{"compound": "NaSi17", "space_group": "Fd-3m", "method": "r2SCAN", "color coordinate L*": 65, "a* (CIELAB colour)": -1, "b* value": -7, "C* value in CIELAB color space": 7}
{"compound": "K3NpO4(OH)2·2H2O", "space_group": "P21/c", "method": "r2SCAN with spin–orbit coupling", "band gap E_g including spin-orbit coupling (r2SCAN) [eV]": 1.49}
{"compound": "CsGaH4", "space_group": "F-43m", "method": "PBEsol", "lowest Γ-point phonon frequency excluding acoustic modes (imaginary reported as negative) [cm-1]": 75.96, "average ε_∞": 2.803, "long-wavelength index of refraction (isotropic average)": 1.674, "birefringence (n_e − n_o)": 0.000}
{"compound": "ZrTi2SnS8", "space_group": "P2/m", "system": "+1.5% biaxial strain in the (001) plane, other dimensions held", "method": "rVV10", "density of electronic states g(E) within roughly 0.4 eV on either side of the Fermi level [states/eV per atom]": 0.177, "strain energy E_s [meV per atom]": 4.542, "average in-plane stress (σ_xx + σ_yy)/2 (tensile > 0) [GPa]": 2.151}
{"compound": "Mn6O7F5", "space_group": "Amm2", "method": "r2SCAN+U shifted to the HSE06 gap", "long-wavelength index of refraction": 2.17, "high-frequency dielectric constant": 4.73, "index of refraction at 589 nm": 2.33, "Δn(λ → ∞)": 0.323, "refractive-index anisotropy at 589 nm": 0.279, "optical absorption edge at 1 μm⁻¹ (direct transitions only) [eV]": 2.48}
{"compound": "Ca2BeN2", "space_group": "P21/c", "method": "r2SCAN", "density [g/cc]": 2.98, "energy relative to competing phases [meV per atom]": 86, "cohesive energy of the solid [eV atom⁻¹]": 4.58}
{"compound": "BaO-doped Ta2O5 glass (21.4 mol% BaO)", "method": "r2SCAN+rVV10", "remark": "a learned potential made the glass", "density [g/cc]": 7.391, "elastic modulus [GPa]": 80.712, "avg. CN of cations": 5.972, "average bond length [angstrom]": 2.102, "formation energy per atom (E_form) [eV atom⁻¹]": -3.072}
{"compound": "Sc2RhAg", "space_group": "P4/mmm", "method": "r2SCAN", "width of the hyperbolic region [eV]": 0.00, "mean interband ε″ (800–2500 nm)": 19}
{"compound": "Au3Zn2Al", "space_group": "Cmmm", "method": "r2SCAN", "volume [Å3/atom]": 15.7}
{"compound": "bismuth sulfobromide", "space_group": "P21/m", "system": "sheet, 2 layers", "method": "r2SCAN+D3(BJ)", "computed E_g (direct) [eV]": 2.312, "expt.": "BiSBr (Pnma): smallest direct gap = 2.25 eV (nanostructure, optical absorption)"}
{"compound": "LiAcPuO5", "space_group": "C2/c", "method": "r2SCAN shifted to the HSE06 gap", "long-wavelength index of refraction": 2.03, "high-frequency dielectric constant": 4.13, "index of refraction at 589 nm": 2.12, "Δn(λ → ∞)": 0.083, "refractive-index anisotropy at 589 nm": 0.081, "optical absorption edge at 1 μm⁻¹ (direct transitions only) [eV]": 2.78}
{"compound": "CsBiSeS", "space_group": "R3m", "method": "r2SCAN", "bandgap (r2SCAN, SOC not included) [eV]": 1.51}
{"compound": "U2OsAl3", "space_group": "P63/mmc", "method": "r2SCAN", "ΔE_f [eV atom⁻¹]": -0.40}
{"compound": "PbFCl-type calcium hydride chloride", "system": "at 300 K", "method": "r2SCAN", "phonon frequency at 50% of cumulative κ_lat (grain size 100 nm) [cm-1]": 129, "phonon frequency at 90% of cumulative κ_lat (grain size 100 nm) [cm-1]": 188}
{"compound": "YZrPb", "space_group": "P4/nmm", "method": "PBEsol", "lowest Γ-point phonon frequency excluding acoustic modes (imaginary reported as negative) [cm-1]": 60.47}
{"compound": "Ba2ReO5", "space_group": "Pnma", "method": "HSE06", "computed E_g [eV]": 1.42}
{"compound": "HgMgS (63.6% Hg)", "space_group": "F-43m", "system": "random alloy", "method": "HSE06", "computed E_g^SOC [eV]": 1.49, "computed band gap bowing parameter [eV]": 1.54}
{"compound": "Mn2VS4", "space_group": "P-1", "system": "at 600 K", "method": "r2SCAN", "cubic force at classical thermal amplitudes (% of harmonic)": 27, "percentage contribution of four-phonon processes to the scattering of heat-carrying phonons": 15, "coherences' conductivity κ_C as a percentage of total lattice thermal conductivity": 8}
{"compound": "Ba2ZnO3", "space_group": "C2/c", "system": "(010) facet, a half-occupied layer of Zn4O2 termination above Ba2O3, from the bulk band edges", "method": "r2SCAN", "surface ionization potential (IP) [eV]": 4.24}
{"compound": "NaRbLa2O4", "space_group": "P-6m2", "method": "PBEsol", "lowest Γ-point phonon frequency excluding acoustic modes (imaginary reported as negative) [cm-1]": 24.60}
{"compound": "wurtzite MgSe", "space_group": "P63mc", "method": "r2SCAN+rVV10", "Pugh ratio (K/G)": 3.03, "longitudinal wave velocity [km s⁻¹]": 4.72, "transverse sound velocity [km s⁻¹]": 2.26, "mean sound velocity v_m [km s⁻¹]": 2.54, "Debye temp. [K]": 255, "glass limit of κ_lat [W/m-K]": 0.58}
{"compound": "Fe3Ir", "space_group": "Fm-3m", "system": "(331) facet", "method": "r2SCAN", "surface formation energy [J m-2]": 2.62}
{"compound": "Bi2InS4Cl", "space_group": "C2/m", "method": "PET-OMAD-S (machine-learned potential)", "volume [Å3/atom]": 22.7}
{"compound": "Co4As3P", "space_group": "Pm", "method": "r2SCAN with spin–orbit coupling", "spin-only magnetisation [T]": 0.15}